DFT-PBEsol predicts that Zr2CN in R3m, rhombohedral has a density of electronic states g(E) within roughly 0.2 eV on either side of the Fermi level of 0.390 states/eV per atom, a ⟨v_F⟩ of 4.476 10⁵ m/s, a direction-averaged ω_p of 3.950 eV, a free-carrier plasma energy in the ab plane of 3.865 eV, an ω_p ∥ c of 4.114 eV and a mean ρ_0 × λ over crystal directions of 15.95 10⁻¹⁶ Ω m². DFT-PBEsol predicts that Zn2SSe in P3m1, trigonal (+0.8% (0001) biaxial strain) has a lowest zone-center optical phonon frequency (negative if imaginary) of 59.24 cm^-1. an independent-particle absorption spectrum (r²SCAN+rVV10, shifted to HSE06's gap) predicts that KCuTe in P63/mmc has a birefringence value (Δn) at λ = 589 nm of 0.873, a RI at 589 nm of 2.83 and a calculated blueshift of the optical absorption onset from the electronic band gap of 0.02 eV. rev-vdW-DF2 gives B1 SrS an electron effective mass of 0.41 m₀. DFT-PBE predicts that TiZr2NbN4 in P-6m2 (remark: doubtful: it includes the strain energy of another functional's geometry) has a formation energy per atom of -1.70 eV per atom. DFT-PBEsol predicts that Ti2Li in P63/mmc, hexagonal has a lowest zone-center optical phonon frequency (negative if imaginary) of 40.27 cm^-1. PBEsol with the coupling to phonons predicts that LaAuSb2 in P4/nmm, tetragonal has a Sommerfeld constant γ of 6.63 mJ/(mol K²). an optimally tuned hybrid (PBE-based) predicts that RbGaH2 in Cmcm has a tuned fraction of short-range exact exchange of 38.1 % and a spread of the WF selected for tuning of 5.14 Å². DFT-PBEsol predicts that KLaTi2O6 in Pmm2, orthorhombic has a calculated minimum vertical band gap of 2.025 eV. DFT-r2SCAN gives Li2CePt2As2 in R-3m, rhombohedral a theoretical density of 9.19 g/cm^3, a cohesive energy E_c of 4.49 eV per atom and a DOS at the Fermi level of 0.51 per eV per atom. DFT-PBE gives Pt4Al in I4/m, tetragonal a theoretical density of 17.47 g/cm^3, an energy above the convex hull of competing phases of 104 meV/atom, a cohesive energy E_c of 5.57 eV per atom and a DOS at the Fermi level of 1.15 per eV per atom. MACE-MPA-0 (machine-learned potential) predicts that PtAlCu2 in I-4m2 has a formation energy per atom of -0.49 eV per atom. PET-OMAD-S (machine-learned potential) gives C in Fd-3m (remark: without LO-TO splitting) a highest phonon wavenumber at q = 0 (without LO–TO splitting) of 1272 cm^-1. In the lab, it shows a highest zone-centre phonon of 1332 cm⁻¹ (diamond, single crystal, Raman). DFT-r2SCAN gives CsAl3 in I-4m2 a calculated band gap of 0.00 eV. DFT-r2SCAN predicts that TiRuGe in P-62m, hexagonal has a volume of 14.9 Å³/atom. DFT-HSE06 gives CaIn2S4 in R-3m, rhombohedral a calculated lowest direct bandgap of 1.53 eV. Measurements on CaIn2S4 (Fd-3m) find a band gap of 1.98 eV. r²SCAN+rVV10 with independent particles and HSE06's gap predicts that K3SbSe3S in R3c, rhombohedral (gap: HSE06, wavelength: 589, thickness: 500) has a spread of the absorption onset energy E_onset between polarisations of 0.09 eV, an absorption coefficient at 589 nm of 0.00 per μm, a maximum theoretical power conversion efficiency (PCE) of a solar absorber layer 500 nm thick of 4.5 % and an independent-particle electronic dielectric constant of 4.59. r²SCAN+rVV10 gives BaTa2Se4 in Pmm2, orthorhombic a bulk elastic modulus of 72 GPa. DFT-PBEsol predicts that stishovite (SiO2) (remark: without LO-TO splitting) has a highest phonon wavenumber at q = 0 (without LO–TO splitting) of 927 cm^-1. Experiment gives it a highest zone-centre phonon of 967 cm⁻¹ (rutile (stishovite), Raman scattering). DFT-r2SCAN gives LiMg in R-3m, rhombohedral a volume of 20.6 Å³/atom. DFT-PBEsol gives MgZnO2 in P-6m2, hexagonal (+1% (0001) biaxial strain) (remark: without LO-TO splitting) a highest phonon wavenumber at q = 0 (without LO–TO splitting) of 496 cm^-1. DFT-PBE gives In2AlGaSe6 in P1, triclinic (in the unit cell of In2AlGaS6) a calculated minimum vertical band gap of 0.665 eV. DFT-PBE predicts that ScCrZrO5 in Cmc21, orthorhombic has a volume of 13.0 Å³/atom. r²SCAN+D4 gives TiAs2O7 in C2, monoclinic a formation energy per atom of -1.93 eV per atom.